Simulation summary

When BaBiCaI (space group #166) is calculated with r2SCAN+rVV10 shifted to the HSE06 gap, the refractive index at 589 nm (across c) is 2.87 and the refractive index at 589 nm (along c) is 2.73.

We ran PET-OMAD-S (machine-learned potential) on CdO5Zn4 (space group #160) and found that its lowest optical phonon at the zone centre (negative if imaginary) is 39.82 cm⁻¹, its mean lattice thermal conductivity at 300 K is 10.95 W/(m K), its lattice thermal conductivity across the c axis at 300 K is 13.44 W/(m K) and its mean lattice thermal conductivity at 300 K with a single isotope of each element is 11.61 W/(m K).

We ran HSE06+BSE on AgSeO2F (space group P21/m) and found that its binding energy of the lowest direct exciton is 1.211 eV, its energy of the lowest bright exciton is 3.405 eV and its refractive index at 589 nm with excitons is 1.887.

When Cu2Fe3P6TeO24 (space group P1) is calculated with r2SCAN+U, the volume is 13 Å³/atom.

When double perovskite NdO6Sr2Ta is calculated with DFT-r2SCAN, the mean Bader basin volume (Sr) is 16.8 Å³, the mean Bader basin volume (Nd) is 16.3 Å³, the mean Bader basin volume (Ta) is 9.0 Å³ and the mean Bader basin volume (O) is 14.8 Å³.

We ran DFT-r2SCAN on Ge3Nb4W (space group #140) and found that its shear modulus is 110 GPa, its Young's modulus is 279 GPa, its Poisson ratio is 0.27, its density is 9.84 g/cm³, its hydrostatic bulk modulus is 205 GPa and its universal anisotropy index is 0.15.

We ran HLE17 on HfSe6Zr2 (space group #163) ((0001)-plane biaxial strain: -1%) and found that its calculated smallest direct gap is 1.258 eV.

When CdErGa (space group #189) is calculated with DFT-r2SCAN, the elastic constant (C11) is 149 GPa, the elastic constant (C12) is 38.4 GPa, the elastic constant (C13) is 49.0 GPa, the elastic constant (C33) is 135 GPa and the elastic constant (C44) is 66.7 GPa.

When Cu7In3Y2 (space group #10) is calculated with DFT-r2SCAN, the resistivity times mean free path along worst axis is 17.2 ×10⁻¹⁶ Ω m².

When F3MoO2Rb (space group #74) is calculated with DFT-HSE06, the calculated least direct gap is 5.17 eV and the calculated band gap with spin-orbit coupling is 5.14 eV.

When O5Ti2V (space group #9) is calculated with r2SCANh, the volume is 11 Å³/atom.

We ran r2SCAN+U on CaNi(AsO4)(OH) (space group P212121) and found that its elastic constant (C44) is 52.7 GPa, its elastic constant (C55) is 51.4 GPa and its elastic constant (C66) is 49.9 GPa.

When CrGdOSe2 (space group #12) is calculated with DFT-r2SCAN, the plasma frequency is 0.54 eV, the rms Fermi velocity is 1.95 ×10⁵ m/s, the resistivity times mean free path is 418 ×10⁻¹⁶ Ω m², the lowest plasma frequency is 0.37 eV, the highest plasma frequency is 0.67 eV and the resistivity times mean free path along best axis is 340 ×10⁻¹⁶ Ω m².

We ran DFT-r2SCAN on AuBaInPt (space group #160) and found that its quadrupole coupling size (In) is 372 MHz and its highest NQR line (In) is 62.0 MHz.

We ran DFT-r2SCAN on GaS2Sn (space group #140) and found that its unscreened plasma energy of free electrons is 3.62 eV, its least unscreened plasma energy over polarisations is 2.24 eV, its lowest plasmon is 2.55 eV, its width of clear window above plasmon is 0.00 eV and its sunlight absorbed by an opaque piece is 63 %.

When Cu6SbSn (space group #187) is calculated with DFT (LDA), the volume is 14 Å³/atom.

When K3O6OsSr2 (space group #12) is calculated with DFT-r2SCAN, the volume is 16 Å³/atom.

We ran DFT-r2SCAN on Sr2Au3Si (space group Pmm2) and found that its nearest neighbours (Au–Si) is 2.47 Å, its nearest neighbours (Au–Au) is 2.80 Å, its nearest neighbours (Sr–Au) is 3.21 Å and its nearest neighbours (Sr–Si) is 3.29 Å.

When a (100)-oriented La4N2S3 surface (space group #58) (terminated by a half-occupied layer of S over N, from the bulk band edges) is calculated with DFT-r2SCAN, the surface electron affinity is 3.3 eV.

When As2CuK4Rb (space group #194) is calculated with r2SCAN+rVV10, the energy of formation is -0.5 eV/atom.

We ran WC on BaSrMg2P2H2 (space group P3m1) (1 + 1 superlattice) and found that its mean electron mass is 0.39 m_e.

In experiments on SnSeS (alloy, P-3m1), the band gap is 1.59 eV (nanostructure, diffuse reflectance). When SnSeS (space group P3m1) (4 + 4 superlattice) is calculated with revM11, the calculated band gap is 5.4 eV.

When AgCl4MgTl (space group #11) is calculated with r2SCAN+rVV10, the energy of formation is -1.4 eV/atom.

When magnesium scandium sulfide thiospinel is calculated with DFT-r2SCAN, the energy of formation is -2.1 eV/atom.